Computed values

Formula  Symmetry  Case  Functional  Remark  Result  lab value
3C-SiC  -  (110) surface  r2SCAN+rVV10  -  surface ionization energy 5.7 eV  SiC (cubic, F-43m): surface ionisation energy 7 eV (photoemission threshold)
KRaVS₄  #11  -  r2SCAN+rVV10  -  energy of formation -1.6 eV per atom  -
Ni2ZrAl  Fm-3m  -  r2SCAN  -  net moment 0.0 μB per atom  -
Sr₂ZnS₃  #62  Zn antisite on the S site, site 4c at 0.01 0.25 0.4  r2SCAN with HSE06 band edges  -  transition level above valence band (-1/-2) 2.89 eV; transition level below conduction band (-1/-2) 0.49 eV  -
Ni3Pt  I4/mmm  -  r2SCAN  -  unscreened plasma energy of free electrons 6.34 eV; least unscreened plasma energy over polarisations 6.14 eV; plasmonic quality −ε1/ε2 at 633 nm 0.57; sunlight absorbed by an opaque piece 27 %; daylight through a 10 nm film 17 %; width of hyperbolic range 0.00 eV  -
Nb₉Fe₂Ru  #12  +1% biaxial strain in the (001) plane  SevenNet-0 (machine-learned potential)  -  lowest optical phonon at the zone centre (negative if imaginary) 25.81 cm⁻¹  -
PdAu₃  #139  -  r2SCAN  -  shear modulus 29 GPa; Young's modulus 81 GPa  -
CuPtF6  P-31c  -  LDA  -  net moment 0.1 μB per atom  -
AgSe₃  #139  -  r2SCAN  -  nearest neighbours (Ag–Se) 2.76 Å; nearest neighbours (Se–Se) 2.76 Å  -
β-Ga2O3  C2/m  Zr on Ga's site next to interstitial O  r2SCAN  -  transition level above valence band (+2/+1) 0.01 eV; transition level above valence band (+1/-1) 1.53 eV  -
orthorhombic ZnSb  #61  -  LDA  -  isotropic shear modulus 34.9 GPa; isotropic Young's modulus 88.0 GPa; isotropic Poisson's ratio 0.263; elastic constant C11 108 GPa; elastic constant C12 37.6 GPa; elastic constant C13 38.7 GPa  shear modulus 32.16 GPa (single crystal, 300 K, Hill average of ultrasonic elastic constants), Young's modulus 80.6 GPa (single crystal, 300 K, Hill average of ultrasonic elastic constants), Poisson's ratio 0.253 (single crystal, 300 K, Hill average of ultrasonic elastic constants)
film of tungsten(110) on lead fluoride (111)  -  -  r2SCAN+rVV10 with HSE06 band edges  -  electron barrier 2.44 eV  -
Al3GaAsSb3  Pmm2  -  HSE06  -  mean distance from Al to its 4 nearest neighbours 2.628 Å  -
C₁₈H₁₃ClN₂O  #2  -  r2SCAN+rVV10  -  field gradient Vzz (O) -16.9 ×10²¹ V/m²; field gradient's asymmetry (O) 0.14; quadrupole coupling size (O) 10.5 MHz; highest NQR line (O) 3.13 MHz; field gradient Vzz (Cl) 34.1 ×10²¹ V/m²; field gradient's asymmetry (Cl) 0.13  -
ZrMnPt6  P4/mmm  -  r2SCAN  -  interband ε2 (3 eV) 25; interband ε2 (5 eV) 8.2  -
KPdF₃  #221  -  r2SCAN  -  electrons per atom (filled shells, K 3p) 6.0; band centre from the valence band top (filled shells, K 3p) -12.35 eV; electrons per atom (filled shells, Pd 4d) 8.3; band centre from the valence band top (filled shells, Pd 4d) -1.63 eV; electrons per atom (filled shells, F 2p) 5.7; band centre from the valence band top (filled shells, F 2p) -4.03 eV  -
Y₂PtZn  #225  -  r2SCAN  -  states at the Fermi level 0.45 per eV per atom  -
FeNi₇B₄  #35  +3% shear strain between [001] and [010]  r2SCAN  -  net moment 0.2 μB per atom  -
CoPt  #63  -  r2SCAN  -  shear modulus 84.5 GPa; Young's modulus 226 GPa; Poisson ratio 0.34; density 15.8 g/cm³; hydrostatic bulk modulus 233 GPa; universal anisotropy index 0.92  CoPt (phase not stated): Young's modulus 196.13 GPa (tempered after quenching, partly ordered); CoPt (P4/mmm): density 15.5 g/cm³ (equiatomic permanent-magnet alloy)
ZrNi₄Ir  #216  -  r2SCAN  -  absorption of a small sphere in water (400 to 700 nm) 13 μm²/μm³; absorption of a small sphere in water (700 to 1350 nm) 3.9 μm²/μm³  -
BaLaBi  #139  -  PBEsol  -  shear modulus 14 GPa; Young's modulus 37 GPa  -
Sn₀.₀₃₁₂₅Ge₀.₉₆₈₇₅/AlP₀.₄₃₇₅As₀.₅₆₂₅ on Ge(110)  -  -  HSE06 + spin-orbit coupling  -  hole barrier from the first layer into the second 1.476 eV; calculated first layer's gap 0.579 eV; calculated second layer's gap 1.990 eV  -
single-layer antimonene/tungsten disilicide (110)  -  -  r2SCAN+rVV10 with HSE06 band edges  the sheet didn't stay whole; this method failed a lab check: a barrier's change between two contacts, against spectra  electron barrier 0.798 eV; hole barrier 0.671 eV  -
BaTl₂Sb  #99  -  r2SCAN+rVV10  -  wavelength (dip in reflectance) 670 nm; reflectance (dip in reflectance) 47 %  -